DFT results

We ran PBEsol on kyanite (Al2SiO5) (-2.4% biaxial strain in the (100) plane) and found that its volume per atom is 8.9 Å³ per atom. Experimentally, unstrained Al2SiO5 (P-1) has a volume of 9.17 Å³/atom (diffraction). We ran r2SCAN+D3(BJ)-ATM on a neutral Sb vacancy in GaAlNSb (Cc) (40-atom cell, from the pure elements) and found that its E_form is 2.40 eV. We ran r²SCAN on RuAc2O6H (No. 14) and found that its average Ac Bader charge is 2.32 e, its average Ru Bader charge is 2.07 e, its average O Bader charge is -1.22 e and its average H Bader charge is 0.61 e. We ran r²SCAN on Ti2ZrHfP2 (No. 107) and found that its hafnium 5d density of states at the Fermi energy per eV per hafnium atom is 0.33, its zirconium 4d density of states at the Fermi energy per eV per zirconium atom is 0.37, its titanium 3d density of states at the Fermi energy per eV per titanium atom is 0.79 and its phosphorus 3p density of states at the Fermi energy per eV per phosphorus atom is 0.048. We ran r²SCAN on baddeleyite-type titania (at 600 K) and found that its median mean free path of heat-carrying phonons is 4.3 nm, its median phonon group velocity (heat-carrying modes) is 3.9 km/s and its κ-weighted median phonon relaxation time is 1.0 ps. We ran HSE06 on Ge substituting for Hf (Ge_Hf) in La0.1818Hf0.1818O0.6364 glass (remark: this method failed its lab check; a learned potential made the glass) and found that its σ[ε(+1/0)] over sites, level referenced to the VBM is 0.18 eV, its σ[ε(0/-1)] over sites, level referenced to the VBM is 0.24 eV, its σ[ε(-1/-2)] over sites, level referenced to the VBM is 0.43 eV and its σ[ε(0/-2)] over sites, level referenced to the VBM is 0.27 eV. When a H interstitial defect (H_i) in Zn2HgTe3 (No. 9) (in the growth that favours it most) is calculated with r2SCAN+rVV10 with HSE06 band edges, the defect formation energy at the valence band maximum (q = +1) is 1.10 eV and the defect formation energy at the valence band maximum (q = -1) is 3.18 eV. When CaTa2O6 (calcium metatantalate) (No. 12) is calculated with r²SCAN (remark: doubtful), the orientationally averaged effective hole mass (harmonic average) is 1.421 m0. We ran HSE06 on interstitial Pt in amorphous Si3N4 (remark: this method missed its lab check in oxides; a learned potential made the glass; only 2 of 6 sites gave a value) and found that its spread (1σ) across sites of the vertical defect level above Ev for charge +3 to +2 is 0.19 eV. When ethylene glycol (C2H6O2) is calculated with vdW-DF2, the CBM effective mass is 1.54 m0. We ran LDA (VWN) on NiCo (No. 129) (2 + 2 superlattice) and found that its total magnetic moment per atom is 1.08 μB/atom. In experiments on Co0.5Ni0.5 (alloy, Fm-3m), the saturation moment per atom is 1.14 μB. When CaMoF5 (P21/c) is calculated with r2SCAN+U, the c-axis electron effective mass is 0.56 m0, the electron effective mass along [010] is 8.8 m0 and the electron effective mass m* parallel to the reciprocal axis a* is 31 m0. We ran r²SCAN on Al2S3 (aluminium sulfide) (No. 167) (at 600 K) and found that its force from third-order IFCs as % of that from second-order IFCs at classical thermal displacements is 21, its 4ph percentage of the scattering rate of heat-carrying modes is 10 and its percentage contribution of tunneling to thermal conductivity is 13. We ran a learned potential, on a structure that the potential relaxed and DFT didn't on Zn4MgO5 (No. 44) and found that its equilibrium volume V0 from ML force field relaxation only (no DFT relaxation) is 11.41 Å³ per atom, its ΔEf with both energy and relaxation from an ML potential instead of DFT is -1.989 eV per atom and its energy relative to competing phases from a machine-learning potential, on a geometry optimized with the potential but not with DFT is 77 meV per atom. When CaAg2Ga2 (I4/mmm) is calculated with r²SCAN, the color coordinate L* is 86, the CIELAB a* (+ red, − green) is -2, the CIE 1976 b* coordinate is 9 and the metric chroma C*ab is 9. We ran r²SCAN on GaPd2Hf2Sb (No. 122) and found that its root-mean-square displacement of antimony along the c axis at 298 K is 0.069 Å and its square root of the mean-square displacement (MSD) of Sb along an axis normal to c at 298 K is 0.067 Å. We ran r2SCAN+U on VMg2O3 (No. 71) and found that its rms vibrational amplitude of O in the a direction at 298 K is 0.064 Å, its rms vibrational amplitude of O in the b direction at 298 K is 0.065 Å and its root-mean-square displacement of oxygen along the c axis at 298 K is 0.063 Å. We ran BEEF-vdW on AuBa2O2Br (No. 166) and found that its lowest zone-centre optic mode frequency (negative when imaginary) is 40.53 1/cm. We ran r²SCAN on ScFe2Pd9 (P4/mmm) and found that its Sc-site Vzz is -0.08 ×10²¹ V/m², its quadrupole asymmetry parameter for scandium is 0.00, its size of the Sc NMR quadrupolar coupling CQ is 0.407 MHz, its maximum scandium nuclear quadrupole resonance (NQR) frequency is 0.087 MHz, its Fe-site Vzz is -0.37 ×10²¹ V/m² and its quadrupole asymmetry parameter for iron is 0.00. We ran r2SCAN shifted to the HSE06 gap on CoGeS (No. 14) and found that its calculated E_onset − Eg is 0.43 eV, its photon energy at which the direct absorption coefficient reaches 10 μm⁻¹ is 1.08 eV, its α at 589 nm (direct transitions only) is 51 per μm and its maximum theoretical PV efficiency for a 0.5-micrometer-thick absorber (direct absorption only) is 8.6 %. We ran r²SCAN on the (1 1 0) facet of TlGaTe2 (thallium gallium telluride) (No. 140) and found that its VBM depth below vacuum is 4.60 eV. We ran r²SCAN on Au3K2 (No. 71) and found that its stiffness matrix element C11 is 79.1 GPa, its stiffness matrix element C12 is 44.0 GPa, its stiffness matrix element C13 is 17.7 GPa, its stiffness matrix element C22 is 108 GPa, its stiffness matrix element C23 is 18.9 GPa and its stiffness matrix element C33 is 47.4 GPa. When SnPd2BaAs (No. 129) is calculated with r²SCAN, the D(EF) with spin-orbit interaction is 0.51 per eV per atom. When SrTe3O8 (No. 84) is calculated with HSE06, the calculated band gap is 3.72 eV. When Cu2ZrTeSeS (C2/m) is calculated with r²SCAN, the interband ε2 at 0.5 eV is 0.45, the interband ε2 at 0.75 eV is 0.93, the interband ε2 at 1 eV is 1.9, the interband ε2 at 1.25 eV is 2.6, the interband ε2 at 1.5 eV is 6.0 and the interband ε2 at 2 eV is 13. We ran HSE06 with r2SCAN's spin-orbit shift on a MoTe2/GaS heterobilayer and found that its calculated Eg(GaS) is 3.297 eV and its calculated Eg(MoTe2) is 1.367 eV. We ran PBEsol on a Fe5VTi4(1 0 1) slab (No. 123) (11.4 Å film) and found that its γ_surf is 3.22 J/m². We ran PBEsol on CdMg2N2 (No. 12) and found that its lowest zone-centre optic mode frequency (negative when imaginary) is 66.28 1/cm. We ran r2SCAN+rVV10 on AlMgPO (No. 3) and found that its volume per atom is 15.2 Å³ per atom. We ran r²SCAN on Y5Mg8Cu5 (Pmma) and found that its average Bader volume per Y atom is 18.5 Å3, its average Bader volume per Mg atom is 13.4 Å3 and its average Bader volume per Cu atom is 37.8 Å3. When amorphous Si55Y36Ca9 oxide is calculated with r2SCAN+rVV10 (remark: a learned potential made the glass; this method failed its lab check; its conductivities tend to be low), the thermal conductivity (Allen-Feldman, 300 K) is 0.709 W m-1 K-1 and the thermal diffusivity at 300 K is 0.342 mm²/s. We ran r²SCAN on Al2GaTi3 (No. 65) and found that its compression modulus is 123 GPa.